Calculated properties

At the hybrid DFT (HSE06) level, Mg2SnAs2 in P-3m1 shows a cell volume per atom of 23.7 Å3/atom. At the r²SCAN+D4 level, Cd2SCl2 in P-3m1 shows a cell volume per atom of 23.0 Å3/atom. At the r²SCAN+rVV10 level, RuIrF8 in C2 shows a cell volume per atom of 12.4 Å3/atom. At the DFT (PBEsol) level, Os in P63/mmc (at 1.5 GPa) shows a cell volume per atom of 13.8 Å3/atom. When Os (P63/mmc) at ambient pressure is measured, the volume is 13.98 Å³/atom (diffraction).